Calculated properties

Crystal & Symmetry & System & Functional & Remark & Result & observed \\
\hline
Tl6PoO6 & R-3 & - & DFT-r2SCAN & - & field gradient Vzz (Tl) 21.8 ×10²¹ V/m²; field gradient's asymmetry (Tl) 0.86; field gradient Vzz (Po) 2.03 ×10²¹ V/m²; field gradient's asymmetry (Po) 0.00; field gradient Vzz (O) 10.3 ×10²¹ V/m²; field gradient's asymmetry (O) 0.11 & - \\
indium manganite & P6_3cm & - & r2SCAN, by a search for non-collinear orders & - & net moment with spins free to turn 0.00 μB per formula unit & - \\
Hf3RhO & Cmcm & - & DFT-r2SCAN & - & elastic constant (C11) 285 GPa; elastic constant (C12) 136 GPa; elastic constant (C13) 127 GPa; elastic constant (C22) 261 GPa; elastic constant (C23) 127 GPa; elastic constant (C33) 305 GPa & - \\
LaGaSn & P3m1 & - & DFT-r2SCAN & - & reflectance (450 nm) 50 %; reflectance (550 nm) 48 %; reflectance (633 nm) 49 %; reflectance (650 nm) 48 % & - \\
alpha-alumina & R-3c & hafnium–zinc complex (Hf_Al–Zn_Al) & PBE0 & - & binding energy (positive if they attract) (Hf_Al(+1) + Zn_Al(+1) → Hf_Al–Zn_Al(+2)) -0.17 eV; binding energy (positive if they attract) (Hf_Al(+1) + Zn_Al(0) → Hf_Al–Zn_Al(+1)) 0.14 eV; binding energy (positive if they attract) (Hf_Al(+1) + Zn_Al(-1) → Hf_Al–Zn_Al(0)) 0.77 eV; binding energy (positive if they attract) (Hf_Al(0) + Zn_Al(-1) → Hf_Al–Zn_Al(-1)) 0.22 eV & - \\
Mg3Au2Zn2 & Cmmm & - & DFT-HSE06 & doubtful: it includes the strain energy of another functional's geometry & energy of formation -0.32 eV per atom & - \\
CeMg4N4 & C2/m & - & r2SCAN shifted to the HSE06 gap & - & refractive index at 589 nm (at 25° from c) 2.64; refractive index at 589 nm (at 58° from a) 2.73; refractive index at 589 nm (along b) 2.78 & - \\
Cu2Sb on ZnO(000-1) & - & - & r2SCAN with HSE06 band edges & this method failed its lab check & electron barrier 0.38 eV; hole barrier 2.12 eV & - \\
AgRhF4 & P2_1/c & - & DFT-r2SCAN & - & mean Bader charge (Ag) 0.84 e; mean Bader charge (Rh) 1.68 e; mean Bader charge (F) -0.63 e & - \\
KTaS5 & P2_1/c & - & r2SCAN+SOC & - & valence spin splitting 0.00 meV; valence spin splitting coefficient α 0.00 eV Å; conduction spin splitting 0.00 meV; conduction spin splitting coefficient α 0.00 eV Å & - \\
Zr6CuBi2 & P-62m & - & DFT-r2SCAN & - & rms displacement along one axis at 298 K (Zr) 0.075 Å; rms displacement along one axis at 298 K (Cu) 0.084 Å; rms displacement along one axis at 298 K (Bi) 0.071 Å & - \\
Ge5Te6 & R-3m & - & MS-B86bl & doubtful: it includes the strain energy of another functional's geometry & energy of formation -0.06 eV per atom & - \\
Hg2GeSiAs4 & I-4 & - & DFT-r2SCAN & - & volume 24.7 Å³ per atom & - \\
BaAgScTe3 & P2_1/m & - & r2SCAN+rVV10 & - & field gradient Vzz (Sc) -1.17 ×10²¹ V/m²; field gradient's asymmetry (Sc) 0.51; quadrupole coupling size (Sc) 6.21 MHz; highest NQR line (Sc) 1.29 MHz & - \\
TTCP (tetracalcium phosphate) & - & - & DFT-r2SCAN & signs depend on the cell's orientation & piezoelectric strain coefficient (d14) 2.1 pC/N; piezoelectric strain coefficient (d16) -4.1 pC/N; piezoelectric strain coefficient (d21) -1.1 pC/N; piezoelectric strain coefficient (d22) 0.5 pC/N; piezoelectric strain coefficient (d23) 0.3 pC/N; piezoelectric strain coefficient (d25) -1.2 pC/N & - \\
Li2CaMgAl2N4 & P-1 & pH: 7 & a Pourbaix diagram (r2SCAN, with tabulated energies of ions and oxides) & - & driving force to decompose in water at pH 7 and 1.23 V 3.20 eV per atom; share of its atoms other than O and H that dissolve or leave as gas at pH 7 and 1.23 V 80 % & - \\
CdZn3O4 & Pmn2_1 & fluorine at the oxygen position (F_O), 2a site (0, 0.8, 0.13), most favorable growth conditions for the defect & r2SCAN with HSE06 band edges & further charges may be stable & formation energy with Fermi level at valence band top (charge +1) -1.57 eV & - \\
lithium & Im-3m & - & PET-MAD, Reuss's bound at 300 K, on a structure that the potential relaxed and DFT didn't & - & bulk modulus 11 GPa & bulk modulus = 11.6 GPa (bcc, 298 K) \\
cadmium phosphorus triselenide & R-3 & (0001) facet & band alignment in G0W0 (on r2SCAN's bands) & - & surface ionisation energy by G0W0 6.78 eV; surface electron affinity by G0W0 at the most stable face 4.39 eV & - \\
Ca8AuBi5 & I-4 & - & r2SCAN+rVV10 shifted to the HSE06 gap & - & calculated onset above band gap 0.31 eV; onset of direct absorption at 10 per μm 1.29 eV; direct absorption at 589 nm 28 per μm; efficiency of an ideal solar cell 0.5 μm thick by direct absorption 21.7 % & - \\
YCuZnSi2 & I-4m2 & - & DFT-r2SCAN & - & shear modulus 55.4 GPa; Young's modulus 142 GPa; Poisson ratio 0.28; density 5.59 g/cm³; hydrostatic bulk modulus 109 GPa; universal anisotropy index 0.12 & - \\
CeZrF7 & P2_1 & - & r2SCAN+U & - & elastic constant (C11) 77.8 GPa; elastic constant (C12) 49.6 GPa; elastic constant (C13) 24.3 GPa; elastic constant (C22) 56.6 GPa; elastic constant (C23) 16.9 GPa; elastic constant (C33) 113 GPa & - \\
zinc thioaluminate (111) [Fd-3m] on hafnium disulfide (0001) [P-3m1] & - & - & r2SCAN+rVV10 & - & work of separation 0.53 J/m²; shortest distance across 2.58 Å; interface dipole 0.45 eV & - \\
PbGdF5 & C2/c & - & r2SCAN shifted to the HSE06 gap & - & refractive index at long wavelengths 1.72; electronic permittivity 2.95; refractive index at 589 nm 1.74; birefringence at long wavelengths 0.020; birefringence at 589 nm 0.021; Abbe number 52 & - \\